With HSEsol, we obtain for Ag15 Cd8 Cu1 Ge8 Se32 in P-4 a calculated band-gap energy of 0.83 eV.
Calculations on 3R-MoS2 in R3m (+1% uniaxial strain along [1-100]) with HSE06+D3 yield a calculated band-gap energy of 1.53 eV.
With DFT (r2SCAN), we obtain for KNbTe2 in R-3m a calculated band-gap energy of 0.00 eV.
Calculations on C1 Ge1 Si1 in Imm2 (+1.5% uniaxial strain parallel to [100]) with optB88-vdW (remark: doubtful: the gap is so narrow that the bands may be crossed or inverted) yield a calculated band-gap energy of 0.13 eV.
With hybrid DFT (HSE06), we obtain for F5 Sr1 V1 in C2/c a calculated band-gap energy of 3.67 eV.
With DFT (r2SCAN), we obtain for Gd1 Mo2 O9 Sb1 in C2/c a calculated band-gap energy of 3.44 eV.
With hybrid DFT (HSE06), we obtain for Er1 H1 O1 in F-43m a calculated band-gap energy of 1.44 eV.
Calculations on Ba1 O6 Sr1 Te1 Zn1 in P42/nnm with hybrid DFT (HSE06) yield a calculated band-gap energy of 3.01 eV.
Calculations on Ba5TaSb3O15 in P3m1 with TPSSh yield a calculated band-gap energy of 2.13 eV.
Calculations on SrAg2In2 in I4/mmm with DFT (r2SCAN) yield a calculated band-gap energy of 0.00 eV.
With hybrid DFT (HSE06), we obtain for Au4 In2 Sn3 Zn1 in P3m1 a calculated band-gap energy of 0.00 eV.
With B3LYP, we obtain for Ca1 F2 in Fm-3m a calculated band-gap energy of 9.50 eV. In the lab, it shows a band gap of 12.0 eV.
With hybrid DFT (HSE06), we obtain for Ga5AlSb6 in P3m1 a calculated band-gap energy of 0.78 eV.
Calculations on PbHfO3 in R3m with DFT-PBEsol yield a calculated band-gap energy of 2.94 eV. In the lab, PbHfO3 (perovskite, Pbam) shows a band gap of 3.4 eV (optical measurement).
Calculations on Al2 B1 In1 Sb4 in I-4 with hybrid DFT (HSE06) yield a calculated band-gap energy of 1.09 eV.
Calculations on Br5 Mg1 Rb1 Sr1 in C2/c with hybrid DFT (HSE06) yield a calculated band-gap energy of 5.49 eV.
Calculations on ZrS3 in P21/m (-1.5% uniaxial strain along [001]) with SCAN0 yield a calculated band-gap energy of 2.94 eV. As measured, unstrained ZrS3 (ZrSe3 type, P21/m) has an optical gap of 2.08 eV (single crystal, indirect exciton gap, E perpendicular to b, optical absorption).
With DFT (r2SCAN), we obtain for Au1 H1 Na1 P1 S4 in P1 a calculated band-gap energy of 2.91 eV.
Calculations on C22H24S2 in P-1 with GW (G₀W₀@r2SCAN) yield a calculated band-gap energy of 4.63 eV.
Calculations on Br9 Hf2 Rb1 in P2/c with hybrid DFT (HSE06) yield a calculated band-gap energy of 4.08 eV.
Calculations on SrSiAs2 in I-42d with HSE06+D3 yield a calculated band-gap energy of 1.28 eV.
With RPBE, we obtain for O1 Se1 Th1 in P4/nmm a calculated band-gap energy of 0.90 eV. When O1 Se1 Th1 (P4/nmm) is measured, the band gap is 1.65 eV (single crystal, single-crystal optical absorption).
With TASK, we obtain for ordered Mg0.5Zn0.5S0.5Se0.5 in Pmm2 (external pressure of 0.5 GPa) a calculated band-gap energy of 3.83 eV.
With DFT (r2SCAN), we obtain for LiNbO3-type MgSnO3 a calculated band-gap energy of 3.18 eV. In the lab, MgSnO3 (phase not stated) shows an optical gap of 3.38 eV (film, direct allowed, spray-deposited from 1:1 Mg:Sn solution, annealed at 500 C, Tauc plot).
Calculations on B1 Bi3 Ti5 in P63/mcm with DFT (r2SCAN) yield a calculated band-gap energy of 0.00 eV.
Calculations on Mo6 Ta1 in Fmmm with DFT-PBEsol yield a calculated band-gap energy of 0.00 eV.
With r2SCAN+U, we obtain for Cr1 H1 O5 P1 in P-1 a calculated band-gap energy of 0.00 eV.
Calculations on P11H3 in Cm with hybrid DFT (HSE06) yield a calculated band-gap energy of 2.08 eV.
With DFT (r2SCAN), we obtain for In1 O4 P1 in I-4 a calculated band-gap energy of 4.09 eV. When In1 O4 P1 (Cmcm) is measured, the band gap is 3.8 eV.
Calculations on Be1 Cs1 F3(001) in P212121 (19.4-Å-thick slab) with hybrid DFT (HSE06) yield a calculated band-gap energy of 8.25 eV.
With r2SCAN+rVV10, we obtain for SrSnBi in Cmcm a calculated band-gap energy of 0.00 eV.
With GW (G₀W₀@r2SCAN), we obtain for perovskite BaZrS3 in Pnma a calculated band-gap energy of 2.07 eV. Experimentally, BaZrS3 (Pnma) has a band gap of 1.85 eV (distorted perovskite, ceramic, optical measurement).